Computed values

Calculations on MgB (space group P63/mmc) with DFT (r2SCAN) yield a volume of 12.6 Å3/atom.
Calculations on ordered In0.75Al0.25N (space group P21) with DFT (r2SCAN) yield a volume of 14.1 Å3/atom.
With DFT (r2SCAN), we obtain for PtTe (space group R-3m) a volume of 23.6 Å3/atom. Measurements on PtTe (R-3m) find a volume of 22.65 Å³/atom (diffraction).
Calculations on zinc-blende AlP (space group F-43m) with PBEsol+D3(BJ) yield a volume of 20.1 Å3/atom.
Calculations on RbAuCl3 (space group I4/mmm) with r2SCAN+D3 yield a volume of 28.3 Å3/atom.
With SCAN, we obtain for ordered Sr2Mo0.5W0.5CrO6 (space group I4/mmm) (remark: not the ground state; doubtful) a volume of 12.1 Å3/atom.
Calculations on Li3Sb (space group Fm-3m) (-1.5% uniaxial strain along [111]) with PBEsol+D3(BJ) yield a volume of 15.7 Å3/atom. Measurements on unstrained Li3Sb (Fm-3m) find a volume of 17.64 Å³/atom (diffraction).
Calculations on CaPdH2 (space group P4/mmm) with DFT (r2SCAN) yield a volume of 12.0 Å3/atom.